Formula  Space group  System  Theory  Remark  Result  measured
Au(O$_{2}$)F$_{4}$  P$\bar{1}$  -  r²SCAN+rVV10  -  volume magnetization μ$_{0M}$ 0.12 T  -
CuAu$_{5}$Ga$_{2}$  Pbam  -  r²SCAN  -  mean imaginary dielectric constant ε₂ due to interband transitions at wavelengths of 800 to 2500 nm 51  -
CrRh$_{2}$Pd  P4/mmm  -  r²SCAN  -  resistivity × MFP, worst axis 15.7 ×10⁻¹⁶ Ω m²  -
CaCuP$_{2}$O$_{7}$  P$\bar{1}$  -  r²SCAN  -  mean atomic volume 11.6 Å^3/atom  CaCuP2O7 (P21/c): volume 11.77 Å³/atom (diffraction)
Ga$_{2}$AlPAs$_{2}$  I$\bar{4}$m2  at 1 GPa  r²SCAN  -  lowest optical-branch frequency at the BZ center (negative for an imaginary mode) 84.05 1/cm; κ$_{l}$,avg (300 K) 46.19 W/(m K); in-plane (⊥ c) lattice thermal conductivity at 300 K 51.37 W/(m K); average lattice thermal conductivity of the isotopically pure crystal at 300 K 47.48 W/(m K)  -
MgV$_{2}$Ir$_{3}$Sb$_{3}$  Cc  -  r²SCAN  -  distance to the convex hull 0.0 meV atom⁻¹; atomization energy per atom 5.00 eV atom⁻¹; ρ$_{calc}$ 10.43 g/cm3; energy of formation including the spin-orbit interaction -0.529 eV atom⁻¹  -
SrBrCl  Cmmm  -  r²SCAN  -  ρ$_{calc}$ 3.093 g/cm3; average nearest-neighbor distance ⟨d$_{NN}$⟩ 2.945 Å; lattice parameter a 9.407 Å; b-axis length 10.15 Å; c 4.567 Å; avg. NN distance at the Sr site (6 neighbors) 2.979 Å  -
C$_{6}$H$_{8}$CuN$_{6}$O$_{8}$  P2$_{1}$/c  -  r²SCAN+rVV10  -  per-atom electron population of the occupied N(2p) states 3.4; centroid of the occupied N 2p PDOS (E$_{VBM}$ = 0) -6.22 eV; per-atom electron population of the occupied H(1s) states 0.5; centroid of the occupied H 1s PDOS (E$_{VBM}$ = 0) -8.10 eV  -
C49-structured TiSi$_{2}$(010) covered by Ca(001)  -  -  r²SCAN+rVV10  this method failed its lab check  work of separation 1.85 J m⁻²; work of adhesion (capped at twice the metal surface energy) 1.10 J m⁻²; equilibrium contact angle 0 °  -
Ga$_{2}$V$_{3}$O$_{8}$  P6$_{3}$mc  (10$\bar{1}$2) surface  r²SCAN  may be polar  γ$_{surf}$ 1.15 J m⁻²  -
Ga$_{2}$Se$_{2}$S  Imm2  -  r²SCAN+rVV10  -  distance to the convex hull 7 meV atom⁻¹; atomization energy per atom 3.64 eV atom⁻¹; ρ$_{calc}$ 4.62 g/cm3  -
K3Zn2PdF9  P-3m1  -  r²SCAN shifted to the HSE06 gap  -  static index of refraction (electronic only) 1.54; ε$_{inf}$ 2.38; optical constant n at 589 nm 1.56; optical birefringence (λ → ∞) 0.013; birefringence at a wavelength of 589 nm 0.020; reciprocal dispersive power 35  -
Hf$_{2}$AsP  P6$_{3}$/mmc  (10$\bar{1}$0) surface  r²SCAN  on (10−10), with the saddle 0.20 eV below the gas  energy barrier for dissociating gaseous NH$_{3}$ on the surface (r²SCAN) 0.00 eV  -
caesium niobate  P4mm  -  the study of doping limits (r²SCAN, against HSE06's band edges)  -  E$_{F}$ − E$_{V}$ at the p-type doping limit 0.63 eV  -
YAlTiO$_{5}$  Pbam  at 600 K  r²SCAN  -  phonon thermal conductivity 4.0 W/(m K); lattice thermal conductivity κ$_{pure}$ of isotopically pure material 4.0 W/(m K); κ$_{lat}$ (grain size 100 nm) 3.4 W/(m K); thermal diffusivity of the lattice 1.1 mm²/s; volumetric heat capacity at constant volume 3.45 MJ/(m³ K); anharmonic phonon linewidth as a percentage of phonon frequency (weighted by heat capacity) 3.6  -
distorted infinite-layer CaFeO$_{2}$  -  at 600 K  r²SCAN+U  -  intragranular κ$_{lat}$ along the a axis (grain size 100 nm) 4.1 W/(m K); phonon thermal conductivity in the b direction inside one 100 nm grain 4.1 W/(m K); intragranular κ$_{lat}$ along the c axis (grain size 100 nm) 2.5 W/(m K)  -
AgZnInTe$_{3}$  Cm  Te vacancy, site 2a at 0.49 0 0.25  DD-RSH-CAM  further charges may be stable  (2+/0) transition level above the valence band 0.21 eV; (2+/0) transition level below the conduction band 1.11 eV  -
TiTa$_{6}$Sn  Amm2  -  r²SCAN  -  magnetic moment 0.06 μ_B/atom  -
La$_{7}$Pt$_{2}$Te$_{2}$  Imm2  -  r²SCAN  -  resistivity × MFP, worst axis 55.2 ×10⁻¹⁶ Ω m²; degree of transport spin polarisation -3 %  -
Hf6FeAl2  P-62m  -  r²SCAN with spin–orbit coupling  -  MAE/V 0.81 MJ/m³; magnetocrystalline anisotropy (MCA) 0.89 meV per magnetic atom  -
cubic diamond (carbon)  -  substitutional Mg  HSE  -  μ$_{spin}$(q = +1) 3 μ_B; μ$_{spin}$(q = 0) 2 μ_B; μ$_{spin}$(q = -1) 1 μ_B; μ$_{spin}$(q = -2) 0 μ_B  -
MnVO$_{3}$  P$\bar{1}$  -  r²SCAN+U  -  per-atom electron population of the occupied Mn(3d) states 5.1; centroid of the occupied Mn 3d PDOS (E$_{VBM}$ = 0) -2.73 eV; per-atom electron population of the occupied V(3d) states 3.0; centroid of the occupied V 3d PDOS (E$_{VBM}$ = 0) -3.35 eV; per-atom electron population of the occupied O(2p) states 5.0; centroid of the occupied O 2p PDOS (E$_{VBM}$ = 0) -4.05 eV  -
WCo$_{2}$Ni  P4/mmm  -  SevenNet-0 (machine-learned potential)  -  compression modulus 263 GPa  -
W(110)/single-layer WSSe (S side down)  -  -  r²SCAN+rVV10 with HSE06 band edges  this method failed a lab check: a barrier's change between two contacts, against spectra  n-type Schottky barrier 0.655 eV; p-type Schottky barrier 1.275 eV  -
SrPtGaGe$_{2}$  I$\bar{4}$m2  -  r²SCAN  -  free-carrier plasma energy without interband screening 4.31 eV; smallest principal Drude plasma energy ħω_p 3.15 eV; energy of the lowest plasmon mode 14.31 eV; plasmonic figure of merit −ε′/ε″ at 633 nm 0.05; α$_{s}$ (opaque sample) 42 %; visible light transmittance of a 10 nm film 23 %  -
MgHg$_{2}$ZnSeTe$_{3}$  Cm  -  PET-OMat-S (machine-learned potential)  -  mean atomic volume 32.6 Å^3/atom  -
bismuth oxytelluride  I4/mmm  -  HSE  -  theoretical VBM–CBM gap 0.30 eV  -
K$_{2}$Na$_{4}$Be$_{2}$O$_{5}$  P4$_{2}$/mnm  -  r²SCAN  -  distance to the convex hull 0.0 meV atom⁻¹; atomization energy per atom 4.07 eV atom⁻¹; ρ$_{calc}$ 2.55 g/cm3  -
palladium(II) sulfate  C2/c  (110) surface, outermost layer half a plane of Pd, subsurface 2 O  r²SCAN  -  surface relaxation Δz of the outer Pd atoms (relative to the slab center, outward positive) -1.25 Å  -
strontium lanthanum gallate  I4mm  -  r²SCAN  -  Pugh ratio (K/G) 1.96; speed of longitudinal sound waves 6.37 km s⁻¹; transverse acoustic velocity 3.51 km s⁻¹; Debye sound velocity v$_{D}$ 3.91 km s⁻¹; Debye temperature 491 K; κ$_{min}$ 1.3 W/(m K)  -
YbFe$_{6}$Ge$_{6}$  P6/mmm  -  r²SCAN  -  magnetic moment 0.00 μ_B/atom  -
ZnGa2SiAs4  I-42m  Li on Zn's site, in the growth that favours it most  r²SCAN with HSE06 band edges  -  formation energy in the 0 charge state with the Fermi level at the valence band maximum 0.91 eV; formation energy in the -1 charge state with the Fermi level at the valence band maximum 0.94 eV  -